Task: estimate the HSE12s result for HfZr₂Ag(110) surface [No. 123] (6.7 Å film).
Answer: calculated band gap 0.00 eV

Q: What does DFT-HSE06 give for KSn₂Br₅ [No. 140]?
A: The calculated band gap is 2.98 eV.

Task: estimate the HSE06+D3 result for carbon diselenide (CSe₂) [No. 167] (at 1 GPa).
Answer: calculated band gap 2.84 eV

Q: What does DFT-r2SCAN give for ScMgMo [P4/nmm]?
A: The calculated band gap is 0.00 eV.

Q: What does DFT-HSE06 give for CsK2HgF6 [P21/c]?
A: The calculated band gap is 1.66 eV.

Task: estimate the DFT-HSE06 result for KPdF3 [Pm-3m].
Answer: calculated band gap 3.60 eV

Experiment gives GaPO4 (P3121) a band gap of 7.1 eV.
Q: What does B1WC give for GaPO4 [I-4]?
A: The calculated band gap is 6.71 eV.

Task: estimate the DFT-HSE06 result for AcSBr [No. 129] (+2.4% uniaxial strain along [001]).
Answer: calculated band gap 4.15 eV

Q: What does DFT-HSE06 give for RbB₄CN₃ [No. 51]?
A: The calculated band gap is 2.01 eV.

Task: estimate the HSEsol result for Ti₃Zn₂Sn [No. 123].
Answer: calculated band gap 0.00 eV

Q: What does DFT-HSE06 give for AsP₃ [No. 6]?
A: The calculated band gap is 0.00 eV.

Q: What does DFT-PBEsol give for Sr₂LuBiO₆ [No. 12] (+1.6% biaxial strain in the (010) plane, other dimensions held)?
A: The calculated band gap is 1.63 eV.

Task: estimate the HSE06+D3(BJ) result for Ti2SnPtS8 [P2/m].
Answer: calculated band gap 0.55 eV

Task: estimate the DFT-HSE06 result for lanthanum arsenate (LaAsO₄) [No. 141].
Answer: calculated band gap 6.10 eV

Q: What does HSE06+D3 give for Cl [Cmce] (at 4 GPa)?
A: The calculated band gap is 4.16 eV.

Q: What does DFT-HSE06 give for C10H13N3O3 [P21]?
A: The calculated band gap is 2.51 eV.

Q: What does DFT-HSE06 give for Fe₂Ga₂S₅ [No. 194]?
A: The calculated band gap is 1.32 eV.

Task: estimate the DFT-HSE06 result for Hf₂TiS₆ [No. 12].
Answer: calculated band gap 1.33 eV

Task: estimate the DFT-HSE06 result for Mg₈Mn₃O₁₁ [No. 166].
Answer: calculated band gap 4.12 eV

When BaCrO4 (Pnma) is measured, the band gap is 2.63 eV.
Q: What does HSE06 with spin-orbit coupling give for barite-type barium chromate?
A: The calculated band gap is 4.39 eV.

Task: estimate the DFT-HSE06 result for Na₅TaWS₈ [No. 81].
Answer: calculated band gap 2.52 eV

Task: estimate the DFT-HSE06 result for Sr₂CaPd₃As₄ [No. 115].
Answer: calculated band gap 0.00 eV

Task: estimate the DFT-r2SCAN result for HgAt [F-43m] (on the lattice of AgAt).
Answer: calculated band gap 0.00 eV

Q: What does DFT-HSE06 give for NdSm3Cu2O8 [P4mm] (remark: 4f levels left out)?
A: The calculated band gap is 2.36 eV.

Q: What does DFT-HSE06 give for RbSnH [No. 40] (on the lattice of KSnH)?
A: The calculated band gap is 1.06 eV.

Q: What does DFT-r2SCAN give for Ba₂Ru₃O₈ [No. 12]?
A: The calculated band gap is 0.53 eV.

Experiment gives SbSeI (Pnma) a band gap of 1.66 eV (indirect).
Task: estimate the GLLB-SC result for antimony selenoiodide (SbSeI) [No. 62] (on the r2SCAN+rVV10 structure).
Answer: calculated band gap 2.42 eV

Task: estimate the DFT-HSE06 result for Sr₃CoMn₂O₉ [No. 12].
Answer: calculated band gap 0.00 eV

Task: estimate the DFT-PBEsol result for perovskite gadolinium scandate (+2% uniaxial strain along [100]).
Answer: calculated band gap 3.19 eV

Task: estimate the DFT-HSE06 result for CsScGeS₄ [No. 11].
Answer: calculated band gap 2.72 eV

Q: What does r²SCAN+SOC give for Zn₃S₂Se [No. 160]?
A: The calculated band gap is 2.06 eV.

Q: What does DFT-HSE06 give for HgCdCl₂ [No. 166]?
A: The calculated band gap is 1.73 eV.